r2SCAN+U predicts that RhNiBO5 (P-1, #2) has a 50 K vibrational entropy of 4.0 J/(mol K), a 100 K vibrational entropy of 20.0 J/(mol K), a 200 K vibrational entropy of 65.6 J/(mol K), a 298 K vibrational entropy of 111.2 J/(mol K), a 600 K vibrational entropy of 221.6 J/(mol K) and a 1000 K vibrational entropy of 315.2 J/(mol K).
r2SCAN gives LaPtAl intermetallic (Pnma, #62) an isochoric heat capacity CV at T = 50 K of 31.5 J/(mol K), an isochoric heat capacity CV at T = 100 K of 53.1 J/(mol K), an isochoric heat capacity CV at T = 200 K of 67.5 J/(mol K), an isochoric heat capacity CV at T = 298 K of 71.4 J/(mol K), an isochoric heat capacity CV at T = 600 K of 73.8 J/(mol K) and an isochoric heat capacity CV at T = 1000 K of 74.4 J/(mol K).
r2SCAN+rVV10, harmonic gives Li3Tb5Te8 (lithium terbium telluride) (R-3m, #166) a phonon cutoff frequency from r2SCAN of 208 cm^-1, a DFT (r2SCAN) vibrational entropy at T = 298 K of 685 J/(mol K), a largest-magnitude imaginary frequency in the r2SCAN phonon spectrum (shown as negative, 0 if none) of 0 cm^-1, a r2SCAN rms vibrational amplitude of Te per Cartesian direction at 0 K of 0.0389 Å, a centroid of the Te-projected phonon DOS calculated with r2SCAN of 105 cm^-1 and a mean force constant of Te (r2SCAN) of 92 N/m.
r2SCAN gives Pd7Al3 (C2/m) an energy above hull (E_hull) of 1 meV/atom, a cohesive energy Ec of 4.71 eV/atom, a density of states at the Fermi level of 0.29 per eV per atom, an unrenormalised electronic heat capacity coefficient of 6.9 mJ/(mol K²) and a density ρ of 9.51 g/cc.
PET-OMAD-S (machine-learned potential) predicts that ordered InP0.5As0.25Sb0.25 (I-4, #82) has a lowest zone-centre optic mode frequency (negative when imaginary) of 51.37 cm^-1, a mean linear thermal expansivity at 300 K of 5.409 10⁻⁶/K, a Grüneisen constant γ at 300 K of 0.630, an isobaric heat capacity Cp at T = 300 K of 46.86 J/(mol K) and an entropy at 298.15 K of 74.04 J/(mol K).
PBEsol+DMFT predicts that a (1 1 0)-oriented surface of Ti3RhZn2 intermetallic (P4mm, #99) (t_film = 4.4 Å) has a γel of 17.766 mJ/(mol K²).
r2SCAN gives TaSiC2 (P6_3mc, #186) a lowest zone-centre optic mode frequency (negative when imaginary) of 70.89 cm^-1, a mean linear thermal expansivity at 300 K of 2.506 10⁻⁶/K, a Grüneisen constant γ at 300 K of 0.678, an isobaric heat capacity Cp at T = 300 K of 68.80 J/(mol K) and an entropy at 298.15 K of 67.60 J/(mol K).
r2SCAN+rVV10 predicts that Sr2Pd3Sb3 (strontium palladium antimonide) (Immm, #71) has an energy above hull (E_hull) of 7 meV/atom, a cohesive energy Ec of 4.09 eV/atom, a density of states at the Fermi level of 0.28 per eV per atom, an unrenormalised electronic heat capacity coefficient of 5.28 mJ/(mol K²), a density ρ of 7.25 g/cc and a ΔEf with SOC of -0.881 eV/atom.
r2SCAN+rVV10 gives a-N54Si46 (density 2.994 g/cm³) (remark: a learned potential made the glass) a vibrational entropy at 300 K of 1.24 k_B per atom and an energy of zero-point motion of 107 meV/atom.
r2SCAN+rVV10, harmonic, at constant volume predicts that SiSe (Cmc21) has a constant-volume heat capacity at 298 K (r2SCAN, harmonic approximation) of 43.0 J/(mol K).
r2SCAN+rVV10 predicts that Y6MoSb2 (yttrium molybdenum antimonide) (P-62m, #189) has an energy above hull (E_hull) of 41 meV/atom, a cohesive energy Ec of 4.80 eV/atom, a density of states at the Fermi level of 0.52 per eV per atom, an unrenormalised electronic heat capacity coefficient of 11.07 mJ/(mol K²), a density ρ of 5.80 g/cc and a ΔEf with SOC of -0.620 eV/atom.
r2SCAN gives LiRuF6 (lithium ruthenium fluoride) (R-3, #148) an isochoric heat capacity CV at T = 50 K of 32.8 J/(mol K), an isochoric heat capacity CV at T = 100 K of 76.8 J/(mol K), an isochoric heat capacity CV at T = 200 K of 132.0 J/(mol K), an isochoric heat capacity CV at T = 298 K of 159.2 J/(mol K), an isochoric heat capacity CV at T = 600 K of 187.2 J/(mol K) and an isochoric heat capacity CV at T = 1000 K of 195.2 J/(mol K).
r2SCAN+rVV10 predicts that Bi2Te (bismuth telluride) (P-3m1, #164) has a 50 K vibrational entropy of 38.7 J/(mol K), a 100 K vibrational entropy of 79.8 J/(mol K), a 200 K vibrational entropy of 128.7 J/(mol K), a 298 K vibrational entropy of 157.8 J/(mol K), a 600 K vibrational entropy of 209.7 J/(mol K) and a 1000 K vibrational entropy of 248.1 J/(mol K). Measurements on it find a standard entropy of 173 J/(mol K) (powder, 298 K, EMF of concentration cells).
PBEsol+DMFT predicts that L12 trinickel aluminide (Ni3Al) has a γel of 21.192 mJ/(mol K²). Experiment gives it a Sommerfeld coefficient of 10.74 ×10⁻⁴ k_B/K per atom for Ni3Al (Cu3Au type, zero field, fit with T^2 ln T spin-fluctuation term, heat capacity).
r2SCAN gives Zn3SeS2 (Cc) a 50 K vibrational entropy of 20.4 J/(mol K), a 100 K vibrational entropy of 62.4 J/(mol K), a 200 K vibrational entropy of 136.2 J/(mol K), a 298 K vibrational entropy of 188.4 J/(mol K), a 600 K vibrational entropy of 288.6 J/(mol K) and a 1000 K vibrational entropy of 364.2 J/(mol K).
PBEsol+DMFT gives Y6CoBiSb (yttrium cobalt bismuth antimonide) (P-6, #174) a γel of 31.788 mJ/(mol K²).
r2SCAN gives Ba3NbF10 (barium niobium fluoride) (Cmcm, #63) a 50 K vibrational entropy of 39 J/(mol K), a 100 K vibrational entropy of 120 J/(mol K), a 200 K vibrational entropy of 272 J/(mol K), a 298 K vibrational entropy of 388 J/(mol K), a 600 K vibrational entropy of 616 J/(mol K) and a 1000 K vibrational entropy of 790 J/(mol K).
r2SCAN predicts that Zr6CoNi intermetallic (I4/mmm, #139) has an energy above hull (E_hull) of 51 meV/atom, a cohesive energy Ec of 5.58 eV/atom, a density of states at the Fermi level of 0.67 per eV per atom, an unrenormalised electronic heat capacity coefficient of 12.72 mJ/(mol K²) and a density ρ of 7.00 g/cc.
PBEsol+DMFT predicts that D022 vanadium trialuminide (VAl3) (I4/mmm, #139) has a γel of 3.168 mJ/(mol K²).
PET-OMAD-S (machine-learned potential) predicts that CuGe2P3 (Imm2, #44) has a lowest zone-centre optic mode frequency (negative when imaginary) of 84.73 cm^-1, a mean linear thermal expansivity at 300 K of 5.512 10⁻⁶/K, a Grüneisen constant γ at 300 K of 0.749, an isobaric heat capacity Cp at T = 300 K of 132.36 J/(mol K) and an entropy at 298.15 K of 166.26 J/(mol K). Measurements on CuGe2P3 (E1, F-43m) find a linear thermal expansion coefficient of 8.21 10⁻⁶/K. Measurements on CuGe2P3 (phase not stated) find a heat capacity of 130 J/(mol K) (300 K).
r2SCAN gives LaNi2SnSb (lanthanum nickel tin antimonide) (P4/nmm, #129) an energy above hull (E_hull) of 8 meV/atom, a cohesive energy Ec of 4.52 eV/atom, a density of states at the Fermi level of 0.46 per eV per atom, an unrenormalised electronic heat capacity coefficient of 5.50 mJ/(mol K²), a density ρ of 8.21 g/cc and a ΔEf with SOC of -0.712 eV/atom.
r2SCAN, harmonic, at constant volume gives Sc5Ta2N8 (scandium tantalum nitride) (C2/m, #12) a constant-volume heat capacity at 298 K (r2SCAN, harmonic approximation) of 278 J/(mol K).
r2SCAN gives Sc2PtSi (Amm2) an energy above hull (E_hull) of 12 meV/atom, a cohesive energy Ec of 5.69 eV/atom, a density of states at the Fermi level of 0.45 per eV per atom, an unrenormalised electronic heat capacity coefficient of 4.28 mJ/(mol K²), a density ρ of 6.99 g/cc and a ΔEf with SOC of -1.085 eV/atom.
r2SCAN predicts that Y3Rh2Ga3 intermetallic (Cmcm, #63) has an energy above hull (E_hull) of 25 meV/atom, a cohesive energy Ec of 4.84 eV/atom, a density of states at the Fermi level of 0.56 per eV per atom, an unrenormalised electronic heat capacity coefficient of 10.56 mJ/(mol K²) and a density ρ of 6.94 g/cc.
r2SCAN predicts that Y5Ru3 intermetallic (C2/m, #12) has an energy above hull (E_hull) of 43 meV/atom, a cohesive energy Ec of 5.22 eV/atom, a density of states at the Fermi level of 0.57 per eV per atom, an unrenormalised electronic heat capacity coefficient of 10.80 mJ/(mol K²) and a density ρ of 6.52 g/cc.
PBEsol+DMFT predicts that a free-standing 2D crystal of VSnS4 (vanadium tin sulfide) (P2/c, #13) (1 ML) has a γel of 29.808 mJ/(mol K²).
PBEsol+DMFT gives Co3PtNi2 (P2/m) (+2.25% uniaxial strain along [010]) a γel of 112.74 mJ/(mol K²).
r2SCAN gives Zr2Ti2C3 (zirconium titanium carbide) (C2/m, #12) a 50 K vibrational entropy of 2.8 J/(mol K), a 100 K vibrational entropy of 20.3 J/(mol K), a 200 K vibrational entropy of 70.0 J/(mol K), a 298 K vibrational entropy of 116.9 J/(mol K), a 600 K vibrational entropy of 221.2 J/(mol K) and a 1000 K vibrational entropy of 305.9 J/(mol K).
r2SCAN gives Zr8Ru3Zn intermetallic (P4/mmm, #123) an energy above hull (E_hull) of 28 meV/atom, a cohesive energy Ec of 5.88 eV/atom, a density of states at the Fermi level of 0.78 per eV per atom, an unrenormalised electronic heat capacity coefficient of 22.0 mJ/(mol K²) and a density ρ of 7.83 g/cc.
r2SCAN+rVV10 predicts that amorphous Ge30In18Te52 (remark: a learned potential made the glass) has a vibrational entropy at 300 K of 5.64 k_B per atom and an energy of zero-point motion of 19.8 meV/atom.
r2SCAN+rVV10 gives ordered In0.5Al0.5S (C2/m, #12) an isochoric heat capacity CV at T = 50 K of 16.6 J/(mol K), an isochoric heat capacity CV at T = 100 K of 27.8 J/(mol K), an isochoric heat capacity CV at T = 200 K of 39.4 J/(mol K), an isochoric heat capacity CV at T = 298 K of 44.2 J/(mol K), an isochoric heat capacity CV at T = 600 K of 48.4 J/(mol K) and an isochoric heat capacity CV at T = 1000 K of 49.4 J/(mol K).
r2SCAN gives Zn2NiO4 (Imma) an energy above hull (E_hull) of 41 meV/atom, a cohesive energy Ec of 4.01 eV/atom, a density of states at the Fermi level of 0.28 per eV per atom, an unrenormalised electronic heat capacity coefficient of 4.62 mJ/(mol K²) and a density ρ of 5.95 g/cc.